Crystal & Space group & Case & Functional & Remark & Result & experimental value \\
\hline
AgMgCrCl6 & P-31c & - & r²SCAN+U & - & electron density of states mass 6.5 m_e; effective density of conduction states at 300 K 4.2e+20 per cm³; distance to the next conduction band of its spin 0.00 eV; distance to the conduction bottom of the other spin 1.22 eV; hole mass 2.0 m_e; hole density of states mass 4.1 m_e & - \\
F₅K₂PdRb & #127 & - & r²SCAN & has imaginary modes; without LO-TO splitting & top optical phonon 551 cm⁻¹ & - \\
BeCu₂SiTe₄ & #121 & temperature: 600 K & r²SCAN+rVV10 & - & cubic forces at classical thermal displacements percent of harmonic 27; four phonon percent of heat carrying phonons scattering 25; tunnelling percent of conductivity 2 & - \\
VRuCoSi3 & R3m & -2% biaxial strain in the (0001) plane & GGA-PBEsol & - & density of states within about 0.2 eV of the Fermi level 0.593 states/eV per atom; energy relative to the unstrained cell 10.61 meV/atom; mean in-plane stress, positive in tension -6.458 GPa & - \\
CaO₁₂P₄V & #15 & - & HSE & - & sizes of the largest moments within atomic spheres (V) 2.27 μB & - \\
chalcostibite copper antimony disulfide & #62 & uniaxial strain ε = +3.6% along [100] & HSE & without LO-TO splitting & top optical phonon 344 cm⁻¹ & CuSbS2 (orthorhombic chalcostibite, Pnma): highest zone-centre phonon = 332 cm⁻¹ (film, Raman spectroscopy) \\
Ba₄F₁₀Sn & #87 & - & r²SCAN & - & mean electron mass 1.30 electron masses & - \\
Sc₂Se₄Zn spinel & - & conduction electrons & HSE06 + SOC & - & Seebeck coefficient at 300 K (doping 1e+18 per cm³) -313 μV/K; Seebeck coefficient at 300 K (doping 1e+19 per cm³) -137 μV/K; Seebeck coefficient at 300 K (doping 1e+20 per cm³) -39 μV/K & - \\
InTaO₄ (1̄11)/CuAu (101) interface & - & - & r²SCAN+rVV10 with HSE06 band edges & - & electron barrier 2.18 eV & - \\
BiK₁₈P₅ & #187 & - & r²SCAN+rVV10 & - & calculated band gap 0.44 eV & - \\
Ti2RhIrAs2 & Pm & As vacancy, site 1b at 0.12 0.5 0.88 & HSE & further charges may be stable & transition level above valence band (-2/-3) 1.37 eV; transition level below conduction band (-2/-3) 0.36 eV & - \\
rock-salt strontia & #225 & at p = 4 GPa & GGA-PBEsol & - & volume 16.3 Å³ per atom & SrO (Fm-3m) at ambient pressure: volume = 17.18 Å³/atom (diffraction) \\
alpha-bismuth tantalate & - & substitutional Pb on the Bi site (Pb_Bi), under the most favorable growth conditions for the defect & r²SCAN with HSE06 band edges & further charges may be stable & formation energy with Fermi level at valence band top (charge -1) 2.39 eV & - \\
AgCuIn₂Te₄ & #82 & - & r²SCAN+rVV10 & - & field gradient Vzz (Ag) -0.45 ×10²¹ V/m²; field gradient's asymmetry (Ag) 0.00; field gradient Vzz (Cu) 0.56 ×10²¹ V/m²; field gradient's asymmetry (Cu) 0.00; quadrupole coupling size (Cu) 2.98 MHz; highest NQR line (Cu) 1.49 MHz & - \\
spinel MgSe₄Tm₂ & - & - & r²SCAN & - & Frohlich coupling (hole) 1.9; Frohlich coupling (electron) 1.3 & - \\
GePtSe₄ & #12 & temperature: 300 K & r²SCAN+rVV10 & - & frequency below which heat is carried in 100 nm grains (50%) 69 cm-1; frequency below which heat is carried in 100 nm grains (90%) 132 cm-1 & - \\
Fe₇Mn & #225 & with the lattice vectors of MnNi₇ & HSE03 & - & lowest optical phonon at the zone centre (negative if imaginary) 127.4 cm⁻¹ & - \\
Mg₃MoO₆ & #148 & temperature: 300 & r²SCAN & - & lattice thermal conductivity in its best direction at 300 K by the Boltzmann equation in r2SCAN 3.34 W/(m K); mean lattice thermal conductivity with one isotope of each element at 300 K by the Boltzmann equation in r2SCAN 3.26 W/(m K); share of the heat-carrying phonons' scattering that is by four-phonon collisions at 300 K by the Boltzmann equation in r2SCAN 9.8 %; free path beyond which half of the heat is carried at 300 K by the Boltzmann equation in r2SCAN 20.3 nm; lattice thermal conductivity along a at 300 K by the Boltzmann equation in r2SCAN 3.34 W/(m K); lattice thermal conductivity along b at 300 K by the Boltzmann equation in r2SCAN 3.34 W/(m K) & - \\
Ir3Sb2Te9 & Cmcm & - & r²SCAN & - & volume 28.8 Å³ per atom & - \\
BiFeNi₂O₆ & #146 & - & r²SCAN+U and HSE06 & - & static permittivity 14.7 & - \\
La₂Pd₅Si₂ & #123 & - & r²SCAN & - & bulk modulus 120 GPa & - \\
CrN₂Nb & #8 & - & GGA-PBEsol & - & net moment 0.00 μB per atom & - \\
As₄Ni₃PdZr₃ & #6 & - & r²SCAN & metallic, and in good metals electrons carry most of the heat & bulk over shear modulus 2.27; longitudinal sound speed 5.36 km/s; transverse sound speed 2.82 km/s; mean sound speed 3.15 km/s; Debye temperature 367 K; minimum lattice thermal conductivity 0.93 W/(m K) & - \\
CoNb6 & I4/mmm & +1.5% uniaxial strain along [001] & PET-MAD-S 1.6 (machine-learned potential) & - & energy relative to the unstrained cell 1.706 meV/atom; uniaxial stress, positive in tension 2.241 GPa & - \\